Simulation summary

formula	symmetry	method	remark	result
Sc2NbZn6	P6/mmm	r²SCAN	-	states at the Fermi level 0.51 per eV per atom
RbAuI₂Cl₂	P2₁/c	r²SCAN+rVV10	-	electrons per atom (filled shells, Cl 3p) 5.5; band centre from the valence band top (filled shells, Cl 3p) -2.16 eV
LuAl₃C₃ (lutetium aluminum carbide)	P6₃/mmc	HSE06	-	calculated least direct gap 2.01 eV; calculated band gap with spin-orbit coupling 0.70 eV
Y₂AlSiO₅N	C2	an estimate of Ce³⁺'s light (r²SCAN+U ΔSCF and a learned potential's force constants, scaled to measurement)	-	estimated energy of Ce³⁺'s 5d-4f emission 3.18 eV
AlSb(110) covered by Nb₃B₂(100)	-	r²SCAN+rVV10 with HSE06 band edges	this method failed a lab check: a barrier's change between two metals on one substrate	electron barrier 0.83 eV; hole barrier 0.73 eV
NaY₂PaS₆ (sodium yttrium protactinium sulfide)	R3	r²SCAN+rVV10	-	field gradient Vzz (Na) 0.35 ×10²¹ V/m²; field gradient's asymmetry (Na) 0.00; quadrupole coupling size (Na) 0.885 MHz; highest NQR line (Na) 0.442 MHz; field gradient Vzz (Pa) -1.04 ×10²¹ V/m²; field gradient's asymmetry (Pa) 0.00
C₁₆H₁₂N₂NiO₈S₄	P1̄	r²SCAN+rVV10	-	energy of formation -0.4 eV/atom
Co₇Ni₂Cu intermetallic	P3m1	PBEsol	-	density of states within about 0.2 eV of the Fermi level 0.869 states/eV per atom; spin polarisation near the Fermi level -63.47 %; largest spin moment on one atom 1.589 μB
La2FeCo	R3m	r²SCAN+rVV10	-	states at the Fermi level 0.65 per eV per atom
Mg3RhAu2In3	P-62m	PBEsol + SOC	-	highest phonon energy 30 meV
Cs₃Cr₂Br₇ (cesium chromium bromide)	I4/mmm	HSE06	-	calculated least direct gap 0.79 eV
Ca₂AlO₃Cl	P4/nmm	HSE06	-	calculated band gap 5.7 eV